{"compound": "cubic perovskite CsSnCl₃", "system": "holes", "method": "HSE06 + SOC", "Seebeck coefficient at 300 K (doping 1e+18 per cm³) [μV/K]": 197, "Seebeck coefficient at 300 K (doping 1e+19 per cm³) [μV/K]": 65}
{"compound": "PuCoGa", "space_group": "P6̄2m, no. 189", "method": "r²SCAN", "volume [Å³ per atom]": 17}
{"compound": "Pm-3m TbMg(111) on I4/mcm V5Si3(101)", "method": "r2SCAN+rVV10", "work of separation [J/m²]": 3.21, "shortest distance across [Å]": 2.58, "contact potential [eV]": -1.60}
{"compound": "YMnAlSi₂", "space_group": "P3̄m1, no. 164", "method": "r²SCAN", "largest atomic moment [μB]": 3.68, "magnetisation [T]": 0.00, "size of the spin polarisation at Fermi level [%]": 0.00, "lead of parallel spins over the best other order [meV per magnetic atom]": -69.7}
{"compound": "Sc13Ga2", "space_group": "P-1", "method": "r²SCAN", "mean Bader charge (Sc) [e]": 0.48, "mean Bader charge (Ga) [e]": -2.56}
{"compound": "CsRb₂AsO₄", "space_group": "I4̄2m, no. 121", "method": "optB88-vdW", "volume [Å³ per atom]": 22}
{"compound": "KBiSTe", "space_group": "R3m, no. 160", "method": "LDA", "bulk modulus [GPa]": 38}
{"compound": "FrCsPtH2", "space_group": "I4mm", "system": "3 + 3 superlattice", "method": "vdW-DF2", "remark": "doubtful", "hole mass (harmonic mean over directions) [m_e]": 3.058}
{"compound": "V8CrMo3", "space_group": "C2/m", "system": "+1.5% biaxial strain in the (100) plane", "method": "r²SCAN", "density of states within about 0.4 eV of the Fermi level [states/eV per atom]": 1.172, "energy relative to the unstrained cell [meV/atom]": 5.992, "mean in-plane stress, positive in tension [GPa]": 3.998}
{"compound": "wurtzite-derived Mg₂SbN₃", "method": "r2SCAN shifted to the HSE06 gap", "refractive index at 589 nm (along a)": 2.29, "refractive index at 589 nm (along b)": 2.27, "refractive index at 589 nm (along c)": 2.34}
{"compound": "ScFe₄Ru", "space_group": "F4̄3m, no. 216", "method": "r2SCAN + SOC", "orbital moments (spins along a, Fe) [μB]": 0.036, "orbital moments (spins along a, Ru) [μB]": 0.026}
{"compound": "In₂GaN₃", "space_group": "P3̄m1, no. 164", "method": "r²SCAN", "lowest optical phonon at the zone centre (negative if imaginary) [cm⁻¹]": 81.07, "mean lattice thermal conductivity at 300 K [W/(m K)]": 4.354, "lattice thermal conductivity across the c axis at 300 K [W/(m K)]": 4.215, "lattice thermal conductivity along the c axis at 300 K [W/(m K)]": 4.632, "mean lattice thermal conductivity at 300 K with a single isotope of each element [W/(m K)]": 4.359}
{"compound": "Zn₃Ga₄Hf₈N₈S₂Cl₄", "space_group": "P3̄, no. 147", "method": "r2SCAN+rVV10", "theoretical band gap [eV]": 0.0}
{"compound": "V₂O₅", "space_group": "Cmcm, no. 63", "system": "Ti-for-vanadium substitution", "method": "r2SCAN+rVV10 with HSE06 band edges", "transition level above valence band (+3/+2) [eV]": 0.48, "transition level below conduction band (+3/+2) [eV]": 3.22, "transition level above valence band (+2/+1) [eV]": 1.67, "transition level below conduction band (+2/+1) [eV]": 2.04, "transition level above valence band (+1/-1) [eV]": 2.16, "transition level below conduction band (+1/-1) [eV]": 1.54}
{"compound": "KU₂Se₆", "space_group": "C2/m, no. 12", "experimental value": "KU2Se6 (Immm): volume 27.17 Å³/atom (153 K, diffraction)", "method": "r2SCAN+rVV10", "volume [Å³ per atom]": 27}
{"compound": "FrNaHgS₂", "space_group": "I4̄m2, no. 119", "method": "PBEsol", "lowest optical phonon at the zone centre (negative if imaginary) [cm⁻¹]": 35.88}
{"compound": "Tl₃AgF₆", "space_group": "C2/m, no. 12", "method": "r²SCAN", "electron density of states mass [m_e]": 5.8, "effective density of conduction states at 300 K [per cm³]": 3.5e+20, "distance to the next conduction band [eV]": 1.56, "hole mass [m_e]": 2.6, "hole density of states mass [m_e]": 6.4, "effective density of valence states at 300 K [per cm³]": 4.1e+20}
{"compound": "CsPd2Bi", "space_group": "Pmmn", "method": "r2SCAN+rVV10", "mean interband ε2 from 800 to 2500 nm": 7.2}
{"compound": "CsSc₆Ta₆Ge₃C₆Cl₆", "space_group": "P6̄2m, no. 189", "method": "r²SCAN", "volume [Å³ per atom]": 18}
{"compound": "InAl₃P₄", "space_group": "P4̄3m, no. 215", "system": "carriers: holes", "method": "PBEsol, with the gap widened to HSE06's", "electronic permittivity with the gap widened to HSE06's": 7.9, "static permittivity with the gap widened to HSE06's": 10.2}
{"compound": "Sr3Al2As4", "space_group": "C2/c", "system": "(001) surface, ending in half a plane of Sr over AlAs", "method": "r2SCAN+rVV10", "mean surface energy [J/m²]": 0.77, "filled surface states above valence top [eV]": 0.29, "mean tensile surface stress averaged over directions [N/m]": 0.2}
{"compound": "BaSnF₄", "space_group": "P4/nmm, no. 129", "system": "holes", "method": "r2SCAN + SOC", "Seebeck coefficient at 300 K (doping 1e+18 per cm³) [μV/K]": 736, "Seebeck coefficient at 300 K (doping 1e+19 per cm³) [μV/K]": 538, "Seebeck coefficient at 300 K (doping 1e+20 per cm³) [μV/K]": 340, "Seebeck coefficient at 300 K (doping 1e+21 per cm³) [μV/K]": 147}
{"compound": "BaNiGe", "space_group": "Pnma, no. 62", "method": "r²SCAN", "shear modulus [GPa]": 21.9, "Young's modulus [GPa]": 56.9, "Poisson ratio": 0.30, "density [g/cm³]": 5.90, "hydrostatic bulk modulus [GPa]": 44.8, "universal anisotropy index": 2.0}
{"compound": "β-BaHf(PO₄)₂", "system": "F-for-O substitution, Wyckoff 2d, x = 1/3, y = 2/3, z = 0.06, chemical potentials most favourable to this defect", "method": "r2SCAN with HSE06 band edges", "remark": "The perfect crystal gains by a distortion that a defect or a carrier set off in another calculation, so it is probably unstable at 0 K, and these numbers are for the undistorted form", "formation energy with Fermi level at valence band top (charge +1) [eV]": -3.08, "formation energy with Fermi level at valence band top (charge -1) [eV]": 5.89}
{"compound": "TlCuZrSe₂S", "space_group": "Cmcm, no. 63", "method": "r2SCAN shifted to the HSE06 gap", "refractive index at 589 nm (along a)": 3.42, "refractive index at 589 nm (along b)": 3.23, "refractive index at 589 nm (along c)": 4.13}
{"compound": "ReCoSi₃", "space_group": "Pbcn, no. 60", "method": "r²SCAN", "shear modulus [GPa]": 130, "Young's modulus [GPa]": 323}
{"compound": "ZnAl₂GeN₄", "space_group": "I4̄2m, no. 121", "method": "r²SCAN", "mean longitudinal polar phonon [meV]": 98}
{"compound": "NaCaAlSi2O7", "space_group": "Cmm2", "method": "HSE06", "theoretical band gap [eV]": 6.5}
{"compound": "Rb2SrThS4", "space_group": "P2/m", "system": "Li on Sr's site", "method": "r2SCAN+rVV10 with HSE06 band edges", "zero phonon line (electron capture at charge 0) [eV]": 2.22, "relaxation energy (electron capture at charge 0) [eV]": 0.68, "mean phonon energy (electron capture at charge 0) [meV]": 24, "lower bound on the Huang Rhys factor (electron capture at charge 0)": 27.9, "classical barrier to nonradiative capture (electron capture at charge 0) [eV]": 0.87, "emission peak if radiative (electron capture at charge 0) [eV]": 1.54}
{"compound": "NaAc₂US₆", "space_group": "R3, no. 146", "method": "r2SCAN+rVV10", "mean Bader basin volume (Na) [Å³]": 8.6, "mean Bader basin volume (Ac) [Å³]": 26.5, "mean Bader basin volume (U) [Å³]": 18.0, "mean Bader basin volume (S) [Å³]": 31.8}
{"compound": "MnNbSe4", "space_group": "P2/m", "method": "r2SCAN+rVV10", "energy of formation [eV per atom]": -0.8}
{"compound": "CsTlMn₂Cl₆", "space_group": "C2/c, no. 15", "method": "r2SCAN+U+rVV10", "theoretical band gap [eV]": 4.2}